Formula & Space group & Case & Theory & Remark & Result & measured \\
\hline
YIr2GaSi & P4/nmm & - & r²SCAN & - & modulus of elasticity in shear 54.2 GPa; Young's modulus 148 GPa; Poisson's ratio 0.36; crystallographic density D$_{x}$ 11.1 g/cm3; bulk modulus B 178 GPa; universal elastic anisotropy index 0.47 & - \\
Sc-Ni-Ga compound Sc$_{2}$Ni$_{2}$Ga & Immm, orthorhombic & - & GGA-PBEsol & - & DOS near E$_{F}$ (about ±0.2 eV) 0.671 states/eV per atom; modulus of rigidity (Hill average) 42.96 GPa; aggregate Young's modulus Y (VRH) 115.3 GPa; Poisson's ratio from the Hill-averaged bulk and shear moduli 0.342; polycrystalline P-wave velocity 5.479 km s⁻¹; isotropic aggregate V$_{S}$ 2.685 km s⁻¹ & - \\
CaF2-type cobalt disilicide & - & - & r²SCAN & - & energy liberated by reaction with solid Al 0.11 eV per Al atom; first-step aluminum uptake by weight of starting material 43.0 % & - \\
C$_{10}$H$_{14}$Cd$_{2}$Cl$_{4}$CuN$_{4}$O$_{8}$ & P$\bar{1}$, triclinic & - & HSE & - & calculated bandgap 3.85 eV & - \\
scandium titanium antimonide (ScTi$_{2}$Sb) & Cmcm, orthorhombic & - & r²SCAN & - & d(log moment)/d(log volume) 2.46; bulk modulus B 96.5 GPa & - \\
Ta-Cu compound Ta$_{3}$Cu$_{2}$ & I4/mmm, tetragonal & neutral tantalum vacancy (VTa) (14-fold site), Cu-rich limit, 25-atom supercell & HSE & doubtful: it includes the strain energy of another functional's geometry & defect formation enthalpy ΔH$_{f}$ 3.24 eV & - \\
lanthanum yttrium oxide (La$_{3}$YO$_{6}$) & R$\bar{3}$, rhombohedral & - & r²SCAN & - & 15 component of the elastic stiffness tensor in Voigt notation 4.6 GPa & - \\
Sr2Ru7O18 & P-1 & - & r²SCAN & - & energy above hull (E$_{hull}$) 15 meV atom⁻¹; atomization energy per atom 5.15 eV per atom; crystallographic density D$_{x}$ 6.16 g/cm3 & - \\
rhenium triiodide & P2$_{1}$/m, monoclinic & - & r2SCAN+rVV10 & - & magnetic moment per atom 0.00 Bohr magnetons per atom & - \\
scandium cobalt germanide (Sc$_{6}$Co$_{2}$Ge) & Immm, orthorhombic & - & the RPA on formation and cohesion (on r2SCAN's orbitals) & - & RPA atomization energy per atom 4.39 eV per atom & - \\
CdCl2 & R-3m & on the r2SCAN+rVV10 structure & LAK & - & calculated minimum direct band gap 4.65 eV & band gap 6.4 eV (single crystal, near-normal-incidence reflectance) \\
Tl$_{2}$CdBr$_{2}$Cl$_{2}$ (103) & I4/mmm, tetragonal & - & r2SCAN+rVV10 & perhaps lowered by a distortion & surface energy per unit area 0.29 J/m2 & - \\
Na$_{3}$VO$_{3}$S & R3c, rhombohedral & for T = 300 K & r²SCAN & - & κ$_{L}$ ∥ a (within one 100 nm grain) 1.0 W/(m K); single-grain lattice thermal conductivity κ$_{l}$ (b axis, 100 nm grain) 1.0 W/(m K); lattice thermal conductivity κ$_{L}$ of an individual 100 nm crystallite along the c axis 1.2 W/(m K) & - \\
iron gallium telluride (FeGa$_{2}$Te$_{4}$) & P$\bar{4}$2m, tetragonal & - & GGA-PBEsol & not the ground state & DOS near E$_{F}$ (about ±0.2 eV) 0.456 states/eV per atom; DOS spin polarization near E$_{F}$ -57.99 %; modulus of rigidity (Hill average) 18.41 GPa; aggregate Young's modulus Y (VRH) 47.16 GPa; c$_{11}$ 52.24 GPa; c$_{12}$ 29.77 GPa & - \\
alpha-PbO2-type tin dioxide & Pbcn, orthorhombic & - & r2SCAN+SOC & - & r2SCAN gap with SOC 2.08 eV & SnO2 (Pbcn): band gap 3.74 eV (film, optical transmission) \\
Mg-Pt-Cu compound Mg$_{5}$Pt$_{4}$Cu & P4/mmm, tetragonal & - & r²SCAN & - & Pt 5d orbital occupancy per atom 9.4; occupied Pt 5d band center relative to the Fermi level -3.38 eV; Cu 3d orbital occupancy per atom 9.9; occupied Cu 3d band center relative to the Fermi level -3.14 eV & - \\